DFT results

According to GGA-PBEsol, galena (PbS) (Fm-3m) has a length of lattice vector a of 5.902 Å, a mass density of 7.732 g/cm³ and an average nearest-neighbour interatomic distance of 2.951 Å. In the lab, it shows a = 5.94 Å (295 K, synchrotron X-ray powder diffraction) and a density of 7.5 g/cm³ (cubic).

At the r2SCAN+rVV10 level, orthorhombic TcOF₅ (Pna2₁) shows a net spin moment of 0.0 μB/atom.

At the PET-OMAD-S (machine-learned potential) level, hcp Hf shows a Voigt–Reuss–Hill shear modulus of 45.24 GPa, a VRH-averaged elastic modulus E of 117.1 GPa, a second-order elastic constant C11 of 154.2 GPa, a second-order elastic constant C12 of 62.70 GPa, a second-order elastic constant C13 of 61.53 GPa and a second-order elastic constant C33 of 175.7 GPa. As measured, Hf (P63/mmc) has a shear modulus of 54.2 GPa (hcp, 293 K), a Young's modulus of 138 GPa (hcp, 294 K), a C11 of 189.1 GPa (hcp, single crystal, 73 K, contains 4.1 mass% Zr), a C12 of 77.2 GPa (single crystal, 300 K), a C13 of 66.1 GPa (α, hcp, single crystal, 298 K, adiabatic) and a C33 of 203.5 GPa (hcp, single crystal, 73 K, contains 4.1 mass% Zr).

According to r²SCAN, rhombohedral InGa₂AlO₆ (R3) (R3 ordered phase, 54% dissimilar pairs) has a calculated energy gap of 3.1 eV.

According to r²SCAN, tetragonal MnFeCo₄Ge₂ (P4/mmm) has a net spin moment of 1.4 μB/atom.

According to r2SCAN+rVV10, for one domain at 0 K, tetragonal CsPb₂ClF₄ (P4mm) has an unsigned longitudinal piezoelectric modulus d in the c direction of 5.9 pC/N.

At the r²SCAN level, orthorhombic BeAl₂C₂ (Pnma) shows a net spin moment of 0.0 μB/atom.

At the PET-MAD-S 1.6 (machine-learned potential) level, trigonal ZrV₅CN₅ (P3m1) shows a Voigt–Reuss–Hill shear modulus of 179.3 GPa, a VRH-averaged elastic modulus E of 441.5 GPa, a second-order elastic constant C11 of 534.9 GPa, a second-order elastic constant C12 of 178.8 GPa, a second-order elastic constant C13 of 101.0 GPa and a second-order elastic constant C33 of 631.9 GPa.

At the r²SCAN level, hexagonal LuHgIn (P6₃mc) shows a formation energy per atom of -0.5 eV atom⁻¹.

At the r2SCAN+U+rVV10 level, orthorhombic KMnBr₃ (Pnma) shows a formation energy per atom of -1.6 eV atom⁻¹.

According to GGA-PBEsol, orthorhombic Ta₂CSi (Pmm2) has a lowest zone-center optical phonon frequency (negative if imaginary) of 108.5 cm^-1.

At the MACE-MPA-0 (machine-learned potential) level, rhombohedral Al₂AsSb (R3m) (uniaxial strain ε = -3% along [0001]) shows a lowest zone-center optical phonon frequency (negative if imaginary) of 56.79 cm^-1.

According to r2SCAN+rVV10, cubic Zr₃Al (110) (Pm3̄m) has a surface energy of 2.2 J m-2.

According to PET-OMat-S (machine-learned potential), antifluorite Na₂Te (biaxial ε∥ = -2.4%, (001) plane) has a volume per atom of 32 A^3/atom. Experimentally, unstrained Na2Te (Fm-3m) has a volume of 32.42 Å³/atom (diffraction).

At the r²SCAN level, cubic ThTc₂ (Fd3̄m) shows a net spin moment of 0.4 μB/atom.

According to HSE06@PBE, rhombohedral Tl₃SbS₃ (R3m) (uniaxial ε_[112̄0] = +2.25%, ε⊥ = 0) has a calculated direct band gap of 1.827 eV.

According to r2SCAN+U, monoclinic KCuCo₃O₈ (C2/m) has a mass density of 3.80 g/cm³ and an energy above the lowest-energy combination of other phases of 60 meV per atom.

According to phonons alone in r2SCAN, at 300 K, B11 TiAg (P4/nmm) has a r2SCAN electron mean free path at room temperature of 19.1 nm.

At the HSE06@PBE level, tetragonal K₂PtBr₄ (P4/mmm) (biaxial ε∥ = -2%, (001) plane) shows a calculated energy gap of 2.7 eV.

According to GGA-PBEsol, orthorhombic YScGaN₃ (Imm2) has a hole effective mass (harmonic mean over directions) of 0.434 m0.

According to HSE06@PBE, rhombohedral RbBiSe₂ (R3̄m) has a calculated direct band gap of 2.045 eV.

According to GGA-PBEsol, Cu3Al (P63/mmc) has an electrical resistivity at 300 K of 4 μΩ·cm.

At the r²SCAN level, tetragonal WVC (I4̄m2) shows an incompressibility of 237 GPa.

According to GGA-PBEsol, trigonal MgZnO₂ (P3m1) (biaxial ε∥ = -0.75%, (0001) plane) has a length of lattice vector a of 3.241 Å, a lattice constant c of 5.168 Å, a mass density of 4.298 g/cm³, an average nearest-neighbour interatomic distance of 1.966 Å, a shortest Mg nearest-neighbour distance of 1.957 Å and a maximum distance from Mg to its first-shell neighbors of 1.984 Å.